Nb₂O₅ (#19) by r2SCAN → hull distance 66 meV atom⁻¹, atomisation energy per atom 6.69 eV atom⁻¹, volumetric mass density 4.31 g/cm3; vs observed: Nb2O5 (monoclinic): density 4.6 g/cm³; Nb2O5 (phase not stated): cohesive energy 6.85 eV per atom (atomization enthalpy at 298 K, from measured heats, thermochemical cycle)
Li₃Sc(BO₃)₂ (#14) by r2SCAN → u_rms(B) along a at 298 K 0.070 Å, rms displacement of B along the b axis at 298 K 0.077 Å, rms vibrational amplitude of boron in the c direction at 298 K 0.070 Å, u_rms(O) along a at 298 K 0.078 Å, rms displacement of O along the b axis at 298 K 0.096 Å, rms vibrational amplitude of oxygen in the c direction at 298 K 0.081 Å
CaTiPt₂Ga (#119) by HSE06 → lowest optical phonon frequency at Γ (imaginary shown as negative) 95.08 1/cm
V2Te2O9 (Fdd2), electrons by r²SCAN + SOC (remark: The electrons are so heavy that they may hop rather than move in bands, which the calculation assumes) → peak thermoelectric power factor per relaxation time at 300 K 6.1 ×10¹⁰ W/(m K² s), peak thermoelectric power factor per relaxation time at 600 K 7.5 ×10¹⁰ W/(m K² s), peak thermoelectric power factor per relaxation time at 900 K 7.3 ×10¹⁰ W/(m K² s)
As₂Se₂S (#160) by HSE06 + SOC → undoped electrical conductivity over relaxation time at 600 K 0.00085 ×10¹⁸ per Ω m s, undoped electrical conductivity over relaxation time at 900 K 0.039 ×10¹⁸ per Ω m s
K₄B₂O₅ (#15) by r2SCAN → calculated VBM–CBM gap 4.41 eV
La2NiPd3Al4 (P-4m2) by r2SCAN → atomic volume 19.3 Å³/atom
La₂Ge₂Bi (#127) by r²SCAN+rVV10 → absolute value of the nuclear quadrupole coupling constant of germanium 67.3 MHz, frequency of the uppermost Ge NQR line 11.2 MHz, Vzz at the Bi nucleus -74.5 ×10²¹ V/m², η of the EFG at Bi 0.00, absolute value of the nuclear quadrupole coupling constant of bismuth 760 MHz, frequency of the uppermost Bi NQR line 127 MHz
LaCuO3 (Ama2), at 600 K by r2SCAN → frequency at which the normalised accumulated lattice thermal conductivity for 100 nm crystallites reaches 50% 74 1/cm, frequency at which the normalised accumulated lattice thermal conductivity for 100 nm crystallites reaches 90% 224 1/cm
ZnMnS2 (P3m1) by r2SCAN → C11 100 GPa, C12 50.0 GPa, C13 47.5 GPa, C33 127 GPa, C44 20.8 GPa, C14 -0.5 GPa
Na₁₉Ag₄InGe₈Se₂₈ (#2) by HSEsol → atomic volume 25.4 Å³/atom
antiperovskite Sc3InN (Pm-3m) by r2SCAN → atomic volume 17.8 Å³/atom; vs observed: volume 17.60 Å³/atom (diffraction)
LaIrGaN (#129) by r2SCAN → DOS at the Fermi level (SOC included) 0.34 per eV per atom
CuCrGeS₄ (#12), Ge(S)× (next to 1 Cr, 1 Cu and 2 Ge), 28-atom cell by PBEsol+U (remark: doubtful: the moment doesn't fit the electron count, so bands are partly filled on this k-mesh) → net spin magnetisation per cell 1.199 μB, largest local magnetic moment (spin contribution) 3.391 μB
Mg₂Ru₂SnGe (#99) by r2SCAN → Vzz at the Ru nucleus 5.24 ×10²¹ V/m², η of the EFG at Ru 0.00, absolute value of the nuclear quadrupole coupling constant of ruthenium 58.3 MHz, frequency of the uppermost Ru NQR line 17.5 MHz, Vzz at the Sn nucleus -8.58 ×10²¹ V/m², η of the EFG at Sn 0.00
Mg₆Rh₅Cu (#71) by r2SCAN → L* 83, CIELAB a* -2, yellowness (b*) 6, chroma C* 6
Cs₄RbK₃Br₈ (#166) by r²SCAN+rVV10 → hull distance 31 meV atom⁻¹, atomisation energy per atom 3.15 eV atom⁻¹, volumetric mass density 3.45 g/cm3
CdGaSbSe (#160), electron trapped by its own lattice distortion by r²SCAN+rVV10 (remark: no self-trapped carrier was found) → EST 0.00 eV
CdHg₃STe₃ (#38) by PBEsol → lowest optical phonon frequency at Γ (imaginary shown as negative) 14.39 1/cm
C10H8CoN6O4S2 (P-1), (011) surface, ending in half a plane of S over half a plane of CN, half a plane of Co, half a plane of CN, half a plane of S and HO, from the bulk band edges by HSE06 → E_vac − E_VBM 6.15 eV
NaAgZr₂F₁₁ (#2) by r²SCAN shifted to the HSE06 gap → static index of refraction (electronic only) 1.52, high-frequency relative permittivity 2.30, real refractive index (589 nm) 1.54, long-wavelength birefringence 0.080, Δn at 589 nm 0.098, νd 28
Cs₄MnFe₃O₈ (#18) by HSE06 → calculated VBM–CBM gap 2.75 eV
orthorhombic RuB₂, Y(Ru), 1 in 8 by r2SCAN → lattice constant a 2.894 Å, length of lattice vector b 4.672 Å, length of lattice vector c 4.165 Å, doped-site bond distance d_avg, averaged over the 8 nearest neighbours 2.399 Å, relative change in volume per atom 4.722 %
RbTlGa₂Br₈ (#148) by r²SCAN+rVV10 → n-type DOS effective mass 0.50 m0, 300 K effective density of conduction-band states NC 9e+18 cm^-3, energy of the next conduction band above the lowest one 0.64 eV, effective mass of a hole (m*h) 2.1 m0, density of states effective mass of holes 6.1 m0, NV (300 K) 3.8e+20 cm^-3